DFT results

L12 AuPd3 by r2SCAN → volume per atom 15.6 Å³ per atom
BaSi2B2O8 [No. 150], temperature: 300 by Boltzmann equation in r2SCAN → mean phonon Γ/ω (r2SCAN, 300 K) 1.6 %, coherence fraction κ_C/(κ_P + κ_C) at room temperature from r2SCAN BTE calculations 6 %
LiB6C [No. 38] by PBE → magnetic moment 0.00 Bohr magnetons per atom
stannite Cu2ZnGeS4 [I-42m] by PBEsol → bulk modulus B 86 GPa
IrFeAgBaO6 [No. 146] by r2SCAN+U → calculated density 7.99 g/cm^3, decomposition energy (negative if stable) 88 meV per atom
indium(II) telluride (InTe) [No. 156] by r2SCAN+rVV10 → volume per atom 34.7 Å³ per atom [experimental value: InTe (Fm-3m): volume 29.22 Å³/atom (diffraction)]
scheelite-type silver(I) perrhenate by PBE → calculated band gap 2.48 eV
Ge3O4F4 [P21] by r2SCAN+rVV10 → magnetic moment 0.00 Bohr magnetons per atom
boron nitride (BN) [No. 119], neutral v_B, -2% biaxial strain in the (001) plane, 32-atom supercell by r2SCAN → total magnetization of the cell 3 Bohr magnetons, largest on-site spin moment 0.260 Bohr magnetons
hcp elemental lithium by r2SCAN → DOS within ~0.4 eV of E_F 0.434 states/eV per atom, isotropically averaged Drude plasma energy 6.755 eV, basal-plane Drude plasma energy ħω_p 6.668 eV, intraband plasma energy for polarisation parallel to the c axis 6.925 eV, directionally averaged resistivity–mean free path product 9.869 10⁻¹⁶ Ω m², basal-plane ρλ 10.03 10⁻¹⁶ Ω m² [experimental value: Li (Im-3m): plasma energy 6.4 eV (by fitting optical data), plasma energy 6.4 eV (Drude fit to optical data)]
W3Pt [P21/m] by a learned potential, at 300 K with vibrations, on a structure that the potential relaxed and DFT didn't → finite-temperature volume V at room temperature (MLIP, vibrations included) 15.55 Å³ per atom
Al2TaZr [No. 123] by PET-OMAD-S (machine-learned potential) → frequency of the lowest Γ-point optical mode (negative values denote imaginary frequencies) 113.6 1/cm
rhombohedral graphite (carbon), 2D sheet, 5-layer stack by rev-vdW-DF2 → cleavage energy E_cl 0.37 J/m²
Ag3Pd/Ag(111) at −1% strain, 200 °C by RPBE harmonic vibrations → metal–adsorbate stretching frequency of CO adsorbed atop 402 1/cm
Co8K14O23 [No. 12] by r2SCAN+U → calculated smallest valence-to-conduction band separation at the same k-point 1.70 eV
Nb3CP [No. 63] by r2SCAN → flat-surface solar absorptance 39 %, plasmonic figure of merit −ε′/ε″ at 532 nm 0.00, optical reflectivity at a wavelength of 532 nm 53 %, visible light transmission (VLT) at 10 nm film thickness 22 %, variation of reflectance R with polarisation at 532 nm 5 points, middle principal plasma frequency normalised by the highest 0.73